Simulation summary

According to r2SCAN+U, Sr2TiVO6 [I4/mmm] has a calculated Eg (direct) of 0.55 eV.
At the HSE06 level, Na2Ba2SrAl4F20 [P21/c] shows a calculated Eg (direct) of 9.65 eV and a calculated band gap in the presence of spin-orbit coupling of 9.64 eV.
According to HSE06, Pb2Cu10O4(SeO3)4Cl7 [Cm] has a calculated Eg (direct) of 2.78 eV and a calculated band gap in the presence of spin-orbit coupling of 2.58 eV.
At the r2SCAN+U level, LiCrAmF6 [P21/c] shows a calculated Eg (direct) of 0.18 eV and a calculated band gap in the presence of spin-orbit coupling of 0.00 eV.
At the HSE06 level, Li2In2GeS6 [Cc] shows a calculated Eg (direct) of 3.13 eV and a calculated band gap in the presence of spin-orbit coupling of 3.13 eV. Experimentally, it has a band gap of 3.45 eV (powder) and a band gap of 3.45 eV.
At the HSE06 level, NaZn4P3 [R-3m] shows a calculated Eg (direct) of 1.60 eV and a calculated band gap in the presence of spin-orbit coupling of 1.16 eV.
According to r2SCAN, silver(II) fluoride [I4/mcm] has a calculated Eg (direct) of 0.27 eV. In the lab, AgF2 (alpha-AgF2, Pbca) shows a band gap of 2.2 eV (ceramic, spectroscopic ellipsometry).
At the HSE06 level, K2Sc2ZrSe6 [C2/m] shows a calculated Eg (direct) of 2.57 eV, a calculated band gap in the presence of spin-orbit coupling of 1.69 eV and a calculated spin-orbit-corrected direct band-gap energy of 2.38 eV.
At the HSE06 level, thorium(IV) nitride [R-3m] shows a calculated Eg (direct) of 2.83 eV.
According to GW (G₀W₀@r2SCAN), LaAg(CO3)2 [C2/c] has a calculated Eg (direct) of 6.03 eV, a quasiparticle weight at the valence band maximum of 0.79, a QP weight at the CBM of 0.84, a calculated band gap in the presence of spin-orbit coupling of 5.97 eV and a calculated spin-orbit-corrected direct band-gap energy of 6.00 eV.
At the HSE06 level, CuGaICl3 [P1] shows a calculated Eg (direct) of 3.64 eV, a calculated band gap in the presence of spin-orbit coupling of 3.59 eV and a calculated spin-orbit-corrected direct band-gap energy of 3.59 eV.
At the HSE06 level, FeO [C2/c] shows a calculated Eg (direct) of 2.29 eV, a density of 5.85 g/cm^3 and an E_hull (compound itself excluded from the hull) of -11 meV/atom. Experimentally, FeO (wüstite, NaCl type, Fm-3m) has a density of 5.7 g/cm³ (iron-deficient Fe1-xO).